First-principles data

When GaN (P63mc) is measured, the heat capacity is 35.2 J/(mol K) and the standard entropy is 36.4 J/(mol K) (at 298 K, by low-temperature heat-capacity calorimetry). When GaN (hexagonal, P63mc) is measured, the linear thermal expansion coefficient is 5.59 10⁻⁶/K. With PET-OMAD-S (machine-learned potential), we obtain for gallium mononitride (GaN) in Cmc2_1, No. 36 a linear CTE α_avg (300 K) of 4.123 ppm/K, a Grüneisen γ(300 K) of 0.861, an isobaric heat capacity at 300 K of 35.96 J/(mol K) and a 298.15 K entropy of 33.86 J/(mol K).
As measured, GaSb (F-43m) has a linear thermal expansion coefficient of 6.1 10⁻⁶/K (cubic, single crystal, 300 K), a Grüneisen parameter of 0.75 (high-temperature value, thermal expansion), a heat capacity of 11.6 cal/(mol K) (298 K, calorimetry) and a standard entropy of 76.1 J/(mol K) (298 K). With r²SCAN, we obtain for zinc-blende GaSb in F-43m a linear CTE α_avg (300 K) of 6.739 ppm/K, a Grüneisen γ(300 K) of 0.803, an isobaric heat capacity at 300 K of 47.74 J/(mol K) and a 298.15 K entropy of 75.40 J/(mol K).
Calculations on chalcopyrite MgSnAs2 with PET-OMAD-S (machine-learned potential) yield a linear CTE α_avg (300 K) of 3.175 ppm/K, a Grüneisen γ(300 K) of 0.331, an isobaric heat capacity at 300 K of 93.52 J/(mol K) and a 298.15 K entropy of 143.72 J/(mol K).
With PET-OMAD-S (machine-learned potential), we obtain for thortveitite-type indium pyrosilicate (In2Si2O7) a linear CTE α_avg (300 K) of 2.596 ppm/K, a Grüneisen γ(300 K) of 0.509, an isobaric heat capacity at 300 K of 190.4 J/(mol K) and a 298.15 K entropy of 190.9 J/(mol K).